Laboratory data

Researchers measured OsS2 (Pa-3, Z = 4) and found that its unit cell volume is 177.5 Å³, or 14.79 Å³ per atom.

Researchers measured BaSe3 (P-421m, Z = 2, single crystal, single-crystal X-ray diffraction) and found that its unit cell volume is 225.8 Å³, or 28.22 Å³ per atom.

When H7C6NO (P212121, 60 atoms per cell, 293 K, diffraction) is measured, the unit cell volume is 555.2 Å³, or 9.25 Å³ per atom.

When Hf2Co (Ti2Ni type, Fd-3m, Z = 32) is measured, the unit cell volume is 1773 Å³, or 18.47 Å³ per atom.

When C7H3ClN2O2 (P-1, Z = 2, 294 K, diffraction) is measured, the unit cell volume is 387.3 Å³, or 12.91 Å³ per atom.

Researchers measured Na(NH4)2Rh(NO2)6 (Fm-3, Z = 4, cubic, X-ray diffraction) and found that its unit cell volume is 1164 Å³, or 9.70 Å³ per atom.

When Ce(CO3)F (bastnäsite, P-62c, 36 atoms per cell) is measured, the unit cell volume is 434.6 Å³, or 12.07 Å³ per atom.

Researchers measured ZnTe (F-43m, 8 atoms per cell) and found that its unit cell volume is 225.8 Å³, or 28.22 Å³ per atom.

When UMnO4 (Imma, Z = 4) is measured, the unit cell volume is 313.2 Å³, or 13.05 Å³ per atom.

Researchers measured Na4Si23 (Pm-3n, 54 atoms per cell, diffraction) and found that its unit cell volume is 1061 Å³, or 19.64 Å³ per atom.

When Ni8Ge2B3 (Pmmn, 26 atoms per cell, diffraction) is measured, the unit cell volume is 266.7 Å³, or 10.26 Å³ per atom.

Researchers measured KH7C3O3 (C2/m, Z = 4, 173 K, diffraction) and found that its unit cell volume is 496.4 Å³, or 8.87 Å³ per atom.

When Zr2Ni (I4/mcm, 12 atoms per cell, 303 K, powder XRD) is measured, the unit cell volume is 222.8 Å³, or 18.57 Å³ per atom.

Researchers measured CaRu2P2 (ThCr2Si2 type, I4/mmm, Z = 2) and found that its unit cell volume is 160 Å³, or 16.00 Å³ per atom.

Researchers measured PbS (galena, Fm-3m, 8 atoms per cell) and found that its unit cell volume is 209.2 Å³, or 26.15 Å³ per atom.

Researchers measured KSi2BO6 (P212121, 40 atoms per cell, diffraction) and found that its unit cell volume is 489.1 Å³, or 12.23 Å³ per atom.

Researchers measured C5H8AgI2N2 (P-1, Z = 2, 293 K, diffraction) and found that its unit cell volume is 473.3 Å³, or 13.15 Å³ per atom.

When Ca2MgSi2O7 (P-421m, Z = 2, 293 K, Guinier-Lenné powder XRD) is measured, the unit cell volume is 307.2 Å³, or 12.80 Å³ per atom.

Researchers measured NiP4O11 (P-1, Z = 4, diffraction) and found that its unit cell volume is 779.2 Å³, or 12.17 Å³ per atom.

Researchers measured UTl2Te2O8 (P-1, 26 atoms per cell, diffraction) and found that its unit cell volume is 471.1 Å³, or 18.12 Å³ per atom.

Researchers measured KRb2ScF6 (I4/m, 20 atoms per cell, 240 K, diffraction) and found that its unit cell volume is 365.4 Å³, or 18.27 Å³ per atom.

Researchers measured Cs2NaErF6 (Fm-3m, Z = 4, powder X-ray diffraction) and found that its unit cell volume is 740 Å³, or 18.50 Å³ per atom.

When ZrOsP (ordered Fe2P type, P-62m, 9 atoms per cell) is measured, the unit cell volume is 138.9 Å³, or 15.43 Å³ per atom.

When La6BN3O6 (Cmcm, 64 atoms per cell, diffraction) is measured, the unit cell volume is 1014 Å³, or 15.84 Å³ per atom.